Computed values

orthorhombic BaNiF4 in Cmc2_1 / PBE0 / lattice constant a 4.152 Å / lattice constant b 14.685 Å / lattice constant c 5.842 Å [measured: a = 4.159, b = 14.492, c = 5.808 Å (296 K, diffraction, on the paper's own axes)]
GaAl3P3Sb in R3m / HSE06 / lattice constant a 7.984 Å / lattice constant c 9.768 Å / density 3.375 g/cm³ / mean distance to the nearest neighbour 2.422 Å
orthorhombic TaNb6Au in Amm2 / r²SCAN / lattice constant a 3.364 Å / lattice constant b 9.227 Å / lattice constant c 9.214 Å / density 10.86 g/cm³ / mean distance to the nearest neighbour 2.828 Å
pyrite-type RhSe2 in Pa-3 / r2SCAN+rVV10 / lattice constant a 6.025 Å [measured: a = 5.982 Å (diffraction)]